Computed values

crystal & space group & method & remark & result & experiment \\
\hline
chalcopyrite ZnGeP$_{2}$ & - & r2SCAN & without LO-TO splitting & highest zone-center phonon frequency 394 cm⁻¹ & highest zone-centre phonon = 399 cm⁻¹ (optical phonon spectroscopy) \\
Zn$_{4}$FeSc$_{2}$Ge$_{2}$ & I4/mmm & r2SCAN & - & transverse speed of sound in a polycrystal 2.917 km/s; elastic Debye temperature 376.3 K & - \\